Calculated properties

Calculations on Ge9Si in I-4m2 (+2.4% biaxial strain in the (001) plane) with hybrid DFT (HSE06) yield a theoretical smallest direct gap of 0.527 eV.
With DFT (r2SCAN), we obtain for LiNbCl6 in R-3 (-2.4% uniaxial strain along [0001]) a theoretical smallest direct gap of 2.418 eV.
With PW91, we obtain for PbCaTi2O6 in I-42m a theoretical smallest direct gap of 1.849 eV.
Calculations on GeSi3O8 in Cmmm with GW (G0W0 from PBE) yield a theoretical smallest direct gap of 6.199 eV.
With GW (G0W0 from PBE), we obtain for AgAlS2 in P3m1 (-0.75% uniaxial strain along [0001]) a theoretical smallest direct gap of 2.994 eV. Measurements on unstrained AgAlS2 (I-42d) find a band gap of 3.13 eV (single crystal, room-temperature gap).
With HSE06@PBE, we obtain for SnGe3Si2N8 in Pm (+2.4% biaxial strain in the (001) plane) a theoretical smallest direct gap of 3.613 eV.
Calculations on 3C-SiC (at 8 GPa) with DFT-PBE yield a theoretical smallest direct gap of 4.562 eV. Measurements on SiC (cubic, F-43m) at ambient pressure find a smallest direct gap of 6.0 eV (300 K).
Calculations on NaCl-type KBr (at 6 GPa) with GW (G0W0 from LDA) yield a theoretical smallest direct gap of 7.580 eV. In experiments on KBr (rock-salt, Fm-3m) at ambient pressure, the band gap is 7.5 eV (approximate).
With HSE06@PBE, we obtain for Ga3AlO6 in R3 (-0.8% biaxial strain in the (0001) plane) a theoretical smallest direct gap of 5.465 eV. In experiments on Al0.5Ga1.5O3 (alloy, monoclinic beta, C2/m), the band gap is 5.15 eV (film, XPS energy loss onset).
Calculations on a 2D form of CdF2 (two layers, parallel, F over a deeper F) with hybrid DFT (HSE06) yield a theoretical smallest direct gap of 5.503 eV.
With PBE+D3(BJ), we obtain for CdCl2 in R-3m (+1% uniaxial strain along [11-20]) a theoretical smallest direct gap of 3.580 eV. As measured, unstrained CdCl2 (R-3m) has a band gap of 6.4 eV (single crystal, near-normal-incidence reflectance).
With PBE0@PBE, we obtain for ZrPtGe in F-43m (-1% biaxial strain in the (111) plane) a theoretical smallest direct gap of 3.037 eV.
Calculations on a (100)-oriented surface of LaSi2TaO8 in I-4m2 (6.9 Å film) with HSE06@PBE yield a theoretical smallest direct gap of 5.218 eV.
Calculations on Hf3ZrS8 in P2/m with PBE+D3(BJ) yield a theoretical smallest direct gap of 0.939 eV.
With HSE06@PBE, we obtain for SrAlGeH in P3m1 (+2% biaxial strain in the (0001) plane) a theoretical smallest direct gap of 1.745 eV.
With WC, we obtain for the (010) surface of SnGeSTe in Cm (6.3 Å film) a theoretical smallest direct gap of 0.933 eV.
Calculations on KO3Br in R3m (+3.6% biaxial strain in the (0001) plane, other dimensions held) with vdW-DF-cx yield a theoretical smallest direct gap of 3.286 eV.
Calculations on the (11-20) surface of BaAg2S2 in P-3m1 (4.4 Å film) with HSE06@PBE yield a theoretical smallest direct gap of 2.267 eV.
Calculations on cubic ZrO2 in Fm-3m with GW (G0W0 from LDA) yield a theoretical smallest direct gap of 5.309 eV. In experiments on ZrO2 (monoclinic, P21/c), the smallest direct gap is 5.3 eV (electron energy loss spectroscopy).
Calculations on GaAlAs2 in P3m1 (-2.4% biaxial strain in the (0001) plane, other dimensions held) with PBE+D3(BJ) yield a theoretical smallest direct gap of 1.038 eV.
With DFT-PBEsol, we obtain for zinc-blende InP in F-43m (+2.4% uniaxial strain along [110], other dimensions held) a theoretical smallest direct gap of 0.371 eV. As measured, unstrained InP (F-43m) has a band gap of 1.35 eV (300 K).
With HSE06@PBE, we obtain for a (10-10)-oriented surface of InGa5N6 in P31m (14.6 Å film) a theoretical smallest direct gap of 2.639 eV.
With DFT-PBE, we obtain for B1 RbBr a theoretical smallest direct gap of 4.194 eV. In experiments on RbBr (Fm-3m), the band gap is 7.2 eV (NaCl structure).
Calculations on chalcopyrite CdGeAs2 in I-42d with HSE06+D3(BJ) yield a theoretical smallest direct gap of 0.508 eV. Measurements on it find a band gap of 0.53 eV (chalcopyrite, 298 K).
Calculations on a 2D form of Ge2PtS3Se3 with HSE06@PBE yield a theoretical smallest direct gap of 1.289 eV.
Calculations on sulvanite Cu3NbSe4 with HSEsol yield a theoretical smallest direct gap of 2.714 eV. In the lab, it shows a smallest direct gap of 2.45 eV (powder, optical absorption).
Calculations on Rb2Na2PBr in P4mm with DFT (LDA) (remark: doubtful: the gap is so narrow that the bands may be crossed or inverted) yield a theoretical smallest direct gap of 0.133 eV.
Calculations on CaCl2 in Fm-3m with r2SCANh yield a theoretical smallest direct gap of 6.160 eV. When CaCl2 (Pnnm) is measured, the band gap is 10.5 eV (single crystal, XPS and quantum yield).
Calculations on KMgAs in P4/nmm with LDA (VWN) yield a theoretical smallest direct gap of 1.110 eV.
With HSE06+D3(BJ), we obtain for the (11-20) surface of Ga3AlAs4 in P3m1 (10.0 Å film) a theoretical smallest direct gap of 2.173 eV. In experiments on Ga0.75Al0.25As (alloy, F-43m), the band gap is 1.81 eV (film, 300 K, direct, reflectivity).
Calculations on LiInSe2 in R-3m with r2SCAN+D4 yield a theoretical smallest direct gap of 1.511 eV. Measurements on LiInSe2 (Pna21) find a band gap of 2.85 eV.
Calculations on As2Se3 in P2_1/c with HSE06@PBE yield a theoretical smallest direct gap of 1.827 eV. Measurements on As2Se3 (phase not stated) find a smallest direct gap of 2.0 eV (single crystal, 300 K, optical absorption).